Calculated properties

When Ca1 Sn3 Te4 in Cmmm is calculated with r2SCAN+rVV10, the electron DOS mass mde is 0.27 m_0, the electron effective density of states (Nc) at 300 K is 3.5e+18 cm^-3, the CB1–CB2 separation is 0.00 eV, the mh* is 0.048 m_0, the hole DOS mass mdh is 0.048 m_0 and the effective DOS Nv (T = 300 K) is 2.7e+17 cm^-3.

We ran PET-OMat-S (machine-learned potential) on GaVSe4 in P1 and found that its isotropic shear modulus μ (Hill approximation) is 21.37 GPa, its Hill-averaged Young's modulus is 55.61 GPa, its maximum zone-centre vibrational frequency of the computational cell is 289.2 cm^-1, its configurational energy (Pnc2 ordering taken as zero) is -0.895 meV/atom, its Poisson's ratio (Hill) is 0.301 and its polycrystalline longitudinal elastic wave velocity vl is 3.661 km s⁻¹.

We ran r2SCAN with spin–orbit coupling on electrons in Sc3IrO6 in R-3 and found that its Seebeck coefficient (1e+18 cm⁻³ doping, 300 K) is -756 uV/K, its Seebeck coefficient (1e+19 cm⁻³ doping, 300 K) is -557 uV/K, its Seebeck coefficient (1e+20 cm⁻³ doping, 300 K) is -359 uV/K and its Seebeck coefficient (1e+21 cm⁻³ doping, 300 K) is -164 uV/K.

When Nb1 Si4 Ti3 in Pmm2 is calculated with vdW-DF3-opt2 (remark: doubtful: it includes the strain energy of another functional's geometry), the formation enthalpy is -0.46 eV atom⁻¹.

When Cu4 La1 Ni2 in I4/mmm is calculated with r2SCAN meta-GGA, the density of states at the Fermi level is 0.44 per eV per atom.

We ran r2SCAN meta-GGA on the (100) facet of In1 Mg2 Pd1 in P4/mmm (a half-occupied layer of PdIn termination above 2 Mg) and found that its half the trace of the surface stress tensor (tensile positive) is 1.4 N/m.

We ran r2SCAN meta-GGA on CaZnGaAl2 in I4mm and found that its intraband plasma frequency is 4.94 eV, its root-mean-square Fermi velocity is 9.90 ×10⁵ m/s, its ρλ is 20.6 ×10⁻¹⁶ Ω m², its smallest principal plasma frequency is 2.68 eV, its plasma frequency along the direction where it is highest is 5.75 eV and its ρλ along the most favorable axis is 15.4 ×10⁻¹⁶ Ω m².

When C7H4CoO2S in C2/c is calculated with HSE06 hybrid DFT, the theoretical direct gap Eg^dir is 3.11 eV.

When C10H20I2Si2 in P-1 is calculated with r2SCAN+rVV10, the average Bader volume per Si atom is 4.5 Å³, the average Bader volume per C atom is 13.9 Å³, the average Bader volume per H atom is 7.2 Å³ and the average Bader volume per I atom is 44.9 Å³.

We ran r2SCAN shifted to the HSE06 gap on O1 Ra1 S1 Zn1 in Cmcm and found that its static refractive index n(0) is 2.14, its electronic dielectric constant is 4.59, its refractive index at 589 nm is 2.21, its birefringence in the long-wavelength limit is 0.147, its optical anisotropy Δn (589 nm) is 0.176 and its Abbe's number is 22.

When Bi1 Ca1 F1 S2 in P4/nmm is calculated with r2SCAN+rVV10, the compression modulus is 63 GPa.

When LiLa2FeO6 in R-3 (+1.5% uniaxial strain along [0001]) is calculated with SevenNet-0 (machine-learned potential) (remark: not the ground state), the average volume per atom is 11.7 Å³ per atom.

When a crystalline Ta3MoC4 gate on amorphous HfSiO4 is calculated with r2SCAN meta-GGA (remark: a learned potential made the glass), the work function of the separated electrode is 3.756 eV and the unrelaxed work of separation is 1.282 J m⁻².

When K2FeMo2O8·2H2O in P-1 is calculated with r2SCAN+U, the electron occupation of the 3p subshell per potassium atom is 6.0, the occupied K 3p band center relative to the valence band maximum is -12.73 eV, the electron occupation of the 3d subshell per iron atom is 6.1, the occupied Fe 3d band center relative to the valence band maximum is -3.21 eV, the electron occupation of the 4d subshell per molybdenum atom is 3.4 and the occupied Mo 4d band center relative to the valence band maximum is -5.39 eV.

When C15H13BrO3S in P2_1 is calculated with r2SCAN+rVV10, the E(VB) − E(VB−1) is 0.00 eV.

When Cd3 S1 Se2 in Cc is calculated with r2SCAN+rVV10, the hull distance is 3 meV/atom, the cohesive energy of the solid is 2.82 eV atom⁻¹ and the crystal density is 5.36 g cm⁻³.

When Cu1 F12 Hg3 Rb4 in I4/mmm is calculated with r2SCAN meta-GGA, the electron DOS mass mde is 0.61 m_0, the electron effective density of states (Nc) at 300 K is 1.2e+19 cm^-3, the energy separation to the next conduction band of the same spin is 0.37 eV, the mh* is 6.0 m_0, the hole DOS mass mdh is 7.6 m_0 and the effective DOS Nv (T = 300 K) is 5.2e+20 cm^-3.

When Na2 Pu1 Se4 U1 in P2/m is calculated with r2SCAN+rVV10, the modulus of the U atomic spin moment with SO coupling is 2.41 Bohr magnetons, the modulus of the Pu atomic spin moment with SO coupling is 4.78 Bohr magnetons and the net spin magnetic moment including spin–orbit interaction is 7.75 μB per formula unit.

When Au5Ag5Sn2 in C2/m is calculated with r2SCAN+SOC, the near-Fermi-level density of states (DOS, window half-width ≈ 0.4 eV) is 0.276 states/eV per atom.

When Ba6 In5 Zn1 in Cmmm is calculated with r2SCAN meta-GGA, the ρλ product along the least favorable axis is 24.2 ×10⁻¹⁶ Ω m².

We ran r2SCAN+U on cobalt chromate in Cmcm and found that its specific heat cv at 298 K is 0.620 J g⁻¹ K⁻¹.

We ran r2SCAN+rVV10 on Rb3 Se4 V1 in I-43m and found that its closest V–Se contact distance is 2.29 Å and its closest Rb–Se contact distance is 3.32 Å.

When chalcopyrite silver gallium telluride (on the r2SCAN+rVV10 structure) is calculated with r2SCAN with spin-orbit coupling (remark: by independent particles and with the shift to HSE06's gap, at long wavelengths), the refractive index is 3.05 and the optical birefringence is 9.4e-05. As measured, it has a refractive index of 3.3 (chalcopyrite) and a size of the birefringence of 0.038 (at 1300 nm).

We ran r2SCAN meta-GGA on ordered Hg0.5Zn0.5Se0.5Te0.5 in Pmm2 and found that its isotropic shear modulus μ (Hill approximation) is 18.63 GPa, its Hill-averaged Young's modulus is 49.72 GPa, its Poisson's ratio (Hill) is 0.334, its polycrystalline longitudinal elastic wave velocity vl is 3.316 km s⁻¹ and its polycrystalline transverse sound velocity is 1.655 km s⁻¹.